r2SCAN+rVV10 predicts that a cubic YbHg(110)/cubic TiRu(110) junction has a work of separation of 2.69 J/m², a shortest distance across of 2.71 Å and a contact potential of -1.33 eV.
r2SCAN predicts that tetragonal Cr2As [P4/nmm] has a resistivity times mean free path along worst axis of 19.9 ×10⁻¹⁶ Ω m².
HSE06 gives monoclinic NaH5P2O6 [Cc] a calculated band gap of 8.10 eV.
r2SCAN+rVV10 predicts that C8H6Cl2LiN2O5 [P-1] has a field gradient Vzz (Li) of 0.127 ×10²¹ V/m², a field gradient's asymmetry (Li) of 0.66, a quadrupole coupling size (Li) of 0.123 MHz and a highest NQR line (Li) of 0.066 MHz.
GLLB-SC gives cubic SrSiCl6 [Fm-3m] a calculated smallest direct gap of 5.449 eV.
As measured, CrB2 (P6/mmm) has a volume of 7.82 Å³/atom (diffraction). PBEsol predicts that rhombohedral CrB2 [R-3m] has a volume of 7.7 Å³/atom.
r2SCAN+rVV10 gives rhombohedral U3LaRb4Te8 [R-3m] an energy above hull of 0.0 meV/atom, a cohesive energy of 4.22 eV/atom, a density of 5.84 g/cm³ and a formation energy with spin-orbit coupling of -1.342 eV/atom.
PBEsol gives the (100) surface of Co3Pt4Ni2 [C2/m] (7.8 Å film) a calculated band gap of 0.00 eV.
r2SCAN+U predicts that orthorhombic IrCrO4 [Cmmm] has a volume of 10.2 Å³/atom.
r2SCAN gives Y6Ir2Ga [Immm] a plasma frequency of 1.61 eV, a rms Fermi velocity of 1.94 ×10⁵ m/s, a resistivity times mean free path of 40.6 ×10⁻¹⁶ Ω m², a lowest plasma frequency of 1.53 eV, a highest plasma frequency of 1.76 eV and a resistivity times mean free path along best axis of 33.2 ×10⁻¹⁶ Ω m².
r2SCAN+U+rVV10 shifted to the HSE06 gap gives trigonal Sn2MnI6 [P-31m] a calculated onset above band gap of 0.32 eV, an onset of direct absorption at 10 per μm of 3.19 eV, a direct absorption at 589 nm of 0.00 per μm and an efficiency of an ideal solar cell 0.5 μm thick by direct absorption of 4.6 %.
r2SCAN predicts that tetragonal Ir4MgSr2Ge3 [P-4m2] has an elastic constant (C11) of 199 GPa, an elastic constant (C12) of 82.6 GPa, an elastic constant (C13) of 103 GPa, an elastic constant (C33) of 184 GPa, an elastic constant (C44) of 55.2 GPa and an elastic constant (C66) of 67.1 GPa.